First-principles data

1. ILi (space group #221): GGA-PBEsol theoretical min. direct gap 2.153 eV; vs expt.: ILi (Fm-3m): band gap 5.9 eV
2. MgNiO2 (space group R-3m), -2.4% biaxial strain in the (0001) plane: PW91 max. atomic spin moment ms 1.547 Bohr magnetons
3. rhombohedral perovskite KNbO3, under 6 GPa pressure: r²SCAN+rVV10 theoretical min. direct gap 3.246 eV
4. Ba4FI4N (space group #58): r²SCAN+rVV10 crystallographic density Dx 4.99 g/cm3, energy relative to the most stable decomposition products 27 meV/atom, cohesive energy (E_coh) 4.19 eV atom⁻¹
5. strontiofluorite (F2Sr): GGA-PBEsol frequency of the lowest Γ-point optical mode (negative values denote imaginary frequencies) 216.6 cm^-1, lattice thermal conductivity (κxx + κyy + κzz)/3 at room temperature 8.751 W/m·K, average lattice thermal conductivity of the isotopically pure crystal at room temperature 8.764 W/m·K; vs expt.: thermal conductivity 8.3 W/(m K) (cubic, single crystal, 300 K)
6. Li2O (space group #225): GGA-PBEsol frequency of the lowest Γ-point optical mode (negative values denote imaginary frequencies) 444.7 cm^-1
7. F6ScTl3 (space group #12), spin-unpolarized: r²SCAN volume 18.6 Å3/atom
8. CsPd2RbTe4 (space group #13): r²SCAN+rVV10 heat of formation -0.70 eV atom⁻¹
9. PdTe2 (space group #164), biaxial ε∥ = +0.8%, (0001) plane: GGA-PBEsol a 4.073 Å, lattice constant c 5.019 Å, crystallographic density Dx 8.327 g/cm3, average distance from each atom to its closest neighbor 2.704 Å, minimum distance from Te to its nearest neighbors 2.704 Å, longest Te–neighbour distance in the first coordination sphere 2.704 Å; vs expt.: unstrained PdTe2 (CdI2 type, P-3m1): density 8.29 g/cm³ (polycrystal); unstrained PdTe2 (merenskyite, P-3m1): a = 4.037, c = 5.132 Å
10. F6LiLuRb2 (space group #225): r²SCAN crystallographic density Dx 5.09 g/cm3, energy relative to the most stable decomposition products 15 meV/atom, cohesive energy (E_coh) 4.83 eV atom⁻¹
11. CaTa3H6 (space group P-4m2): r²SCAN highest Γ-point phonon frequency without LO–TO splitting 1463 cm^-1, frequency of the lowest-lying optical mode 87 cm^-1, vibrational frequency of hydrogen moving in phase with its own copies 1201 cm^-1
12. S3SeSn2 (space group #6), two-dimensional crystal, 4 layers thick: LDA (remark: doubtful: it includes the strain energy of another functional's geometry) energy of cleavage 0.18 J m⁻²
13. NaCl-type CHf, under 4 GPa pressure: GGA-PBEsol (remark: without LO-TO splitting) ω_max(Γ) 465 cm^-1
14. O2Si (space group #5), biaxial ε∥ = +1.5%, (001) plane: GLLB-SC CBM effective mass 0.64 mₑ; vs expt.: O2Si (amorphous): electron mass 0.5 m_e (film, tunnelling effective mass, thermally grown thin oxide, Fowler-Nordheim tunnelling)
15. W3Ni (space group Pm-3m): GGA-PBEsol (remark: doubtful) mean Fermi speed 4.842 10⁵ m/s
16. B6Lu (space group #221): GGA-PBEsol heat of formation -0.27 eV atom⁻¹
17. Mg2HfO4 (space group Imma): r²SCAN+rVV10 volume 11.6 Å3/atom
18. Hf2(CN2)N2 (space group P21/c), no spin: r²SCAN modulus of rigidity (G) 64 GPa, Young's modulus (Y) 154 GPa
19. C4O3PRb (space group #1): r²SCAN+rVV10 bulk modulus K 65 GPa
20. CNNaO (space group #160): LDA harmonic mean of the directional hole effective masses 2.220 mₑ
21. MgO2Zn (space group #123): GW (G0W0 from PBE) theoretical min. direct gap 4.593 eV; vs expt.: MgO2Zn (alloy, P63mc): band gap 4.5 eV (film)
22. cubic EuF2: GGA-PBE bulk modulus K 66 GPa; vs expt.: bulk modulus 64.4 GPa (fluorite, 300 K, adiabatic, ultrasonic pulse)
23. IK2NO6 (space group #146): r²SCAN crystallographic density Dx 2.93 g/cm3, energy relative to the most stable decomposition products 58 meV/atom, cohesive energy (E_coh) 3.45 eV atom⁻¹
24. Al4As5Ga (space group #9): HSE theoretical energy gap 2.23 eV